Simulation summary

Na8CmO6 (P-1, #2) | DFT-r2SCAN | mean Bader effective charge Q_B of Na: 0.83 e | average Bader charge of Cm: 2.19 e | mean Bader effective charge Q_B of O: -1.48 e
CePI (C2/m) | r2SCAN+rVV10 | smallest phosphorus–phosphorus separation d_min: 2.13 Å | nearest-neighbour Ce–P distance: 2.85 Å | nearest-neighbour Ce–I distance: 3.27 Å
Y2C electride (R-3m), -1.5% biaxial strain in the (10-10) plane | DFT-r2SCAN | volume: 23 Å^3/atom [observed: unstrained Y2C (R-3m): volume 22.71 Å³/atom (diffraction)]
ordered Sn0.25Ge0.75Se (Pmn21, #31) | r2SCAN+rVV10 | E above hull: 136 meV atom⁻¹ | cohesive energy: 3.47 eV atom⁻¹ | mass density: 4.46 g/cc | formation energy per atom including spin-orbit coupling: -0.161 eV atom⁻¹